Simulation summary

Task: estimate the r2SCAN result for TiCrAgS4 (I2_12_12_1).
Answer: ΔEf -1.06 eV/atom

Q: What does r2SCAN give for KSr2Cu2I2 (P-6m2)?
A: The ΔEf is -0.94 eV/atom.

Task: estimate the r2SCAN result for Mg2Cu3SbO6 (C2/m).
Answer: ΔEf -1.70 eV/atom

Task: estimate the r2SCAN result for GaLa3 (Pm-3m).
Answer: ΔEf -0.31 eV/atom

Q: What does r2SCAN+D4 give for Br2O (I4_1/amd)?
A: The ΔEf is 0.28 eV/atom.

Task: estimate the PBE result for ordered PdSi0.5Ge0.5 (P2_1).
Answer: ΔEf -0.37 eV/atom

Task: estimate the r2SCAN result for HfSc2LiC2 (P6_3/mmc).
Answer: ΔEf -0.62 eV/atom

Q: What does r2SCAN give for NbTaGe (P3m1)?
A: The ΔEf is 0.02 eV/atom.

Q: What does HSE06 give for YCuW2O8 (P-1)?
A: The ΔEf is -2.30 eV/atom.

Task: estimate the r2SCAN+rVV10 result for CdRb4Br6 (R-3c).
Answer: ΔEf -1.76 eV/atom
As measured, it has a formation enthalpy of -1920 kJ/mol (by solution calorimetry).

Task: estimate the PBEsol result for TiAlN (I-4m2).
Answer: ΔEf -0.87 eV/atom

Task: estimate the PET-OMAD-S (machine-learned potential) result for TiTa2C3 (Immm).
Answer: ΔEf -0.84 eV/atom

Q: What does r2SCAN+rVV10 give for ZrCl3 (P6_3/mcm)?
A: The ΔEf is -2.10 eV/atom.
In experiments on ZrCl3 (phase not stated), the formation enthalpy is -170.7 kcal/mol, or -1.851 eV/atom (298 K).

Q: What does r2SCAN give for FeMnBa2O6 (R-3m)?
A: The ΔEf is -2.44 eV/atom.

Q: What does r2SCAN+rVV10 give for CaNaIBr2 (Cmcm)?
A: The ΔEf is -1.94 eV/atom.

Q: What does r2SCAN give for AuEr3 (Pnma)?
A: The ΔEf is -0.53 eV/atom.

Q: What does r2SCAN give for CoLiRb2F6 (Fm-3m)?
A: The ΔEf is -2.78 eV/atom.

Q: What does r2SCAN+rVV10 give for Tl3Ag2Te6 (I4/mmm)?
A: The ΔEf is -0.17 eV/atom.

Q: What does r2SCAN+rVV10 give for TlSiH2Br (P21/m)?
A: The ΔEf is -0.32 eV/atom.

Task: estimate the r2SCAN result for Hf2Ni2Bi (P4/mbm).
Answer: ΔEf -0.37 eV/atom

Q: What does r2SCANh give for BaI2 (Fm-3m)?
A: The ΔEf is -2.13 eV/atom.
Experimentally, BaI2 (Pnma) has a formation enthalpy of -602 kJ/mol (298 K).

Q: What does r2SCAN+U give for MoTaPb2O6 (C2/m)?
A: The ΔEf is -2.19 eV/atom.

Q: What does r2SCAN+rVV10 give for ThTe2 (Pnma)?
A: The ΔEf is -1.43 eV/atom.

Task: estimate the PBEsol result for Zn2SrSb2 (P-3m1).
Answer: ΔEf -0.47 eV/atom